Calculated properties

crystal & space group & case & functional & theoretical direct band gap [eV] & lab value \\
\hline
TiGeO$_4$(100) surface & Pmn2$_1$ & 8.7 Å film & PBE & 2.199 & - \\
zinc-blende boron monophosphide & - & -3% uniaxial strain along [111] & GFN1-xTB (tight binding) & 2.867 & BP (F-43m): smallest direct gap = 4.25 eV (film, photo- and electroreflectance) \\
BaPCl & Cc & -3% biaxial strain in the (001) plane, other dimensions held & HSE06@PBE & 1.696 & - \\
CaMg$_2$As$_2$ & P$\bar{3}$m1 & at 4 GPa & HSE06@PBE & 2.739 & - \\
InAlN$_2$ & P3m1 & -3.6% biaxial strain in the (10-10) plane, other dimensions held & HSE06@PBE & 2.318 & Al0.5In0.5N (alloy, wurtzite, P63mc): optical gap = 2.56 eV (film, sputtered on sapphire, degenerate n-type 10^20-10^21 cm-3, Burstein-Moss shifted) \\
β-InSe & P63/mmc & - & r2SCAN+rVV10 & 0.850 & band gap = 1.27 eV (300 K, optical absorption) \\
LuBi$_2$O$_4$Cl & P4/mmm & - & optB88-vdW & 1.422 & - \\
alpha-GeTe & R3m & - & r2SCAN & 0.843 & - \\
Ag$_3$LiS$_2$ & Ibam & - & PBEsol & 1.377 & - \\
rock-salt potassium hydride & - & - & AM05 & 3.373 & - \\
delafossite CuRhO$_2$ & R$\bar{3}$m & +1.6% biaxial strain in the (0001) plane, other dimensions held & optB86b-vdW & 1.035 & - \\
HgZn3S4 & Cm & (010) surface, 7.7 Å film & LAK & 2.640 & - \\
Cu2WS4 & P-42m & sheet, 2 layers & HSE06 & 2.580 & - \\
ScAlN2 & Pm & - & PBEsol & 0.646 & - \\
cubic zinc telluride & - & - & PBE+D3(BJ) & 1.283 & band gap = 2.39 eV (2 K) \\
beta-cristobalite silicon dioxide & I$\bar{4}$2d & - & revPBE & 6.208 & SiO2 (P42/mnm): optical gap = 8.75 eV (single crystal, 290 K, optical absorption threshold) \\
Ba$_2$NF & R$\bar{3}$m & - & PBEsol & 0.921 & - \\
spinel magnesium orthogermanate & - & - & HSE06@PBE & 5.136 & Mg2GeO4 (spinel, Fd-3m): optical gap = 5.1 eV (film, spectroscopic ellipsometry) \\
2H delafossite silver cobaltite & - & - & LDA & 0.325 & - \\
rhombohedral cadmium titanium oxide & - & - & PBE0 & 5.474 & CdTiO3 (R-3): band gap = 4.03 eV (film, 174.85 nm, UV-Vis transmission) \\
HfSiC$_2$ & Pm & - & HSEsol & 1.143 & - \\
BeO & P42/mnm & - & PBEsol & 7.138 & BeO (wurtzite, P63mc): band gap = 10.6 eV \\
CsSnP & P4/nmm & - & RPBE+D3 & 1.257 & - \\
Ge$_2$SSe & P2$_1$/m & two-dimensional structure, 1 layer & WC & 1.327 & bulk Ge2SSe (alloy, Pnma): smallest direct gap = 1.38 eV (polarised absorption and photoreflectance) \\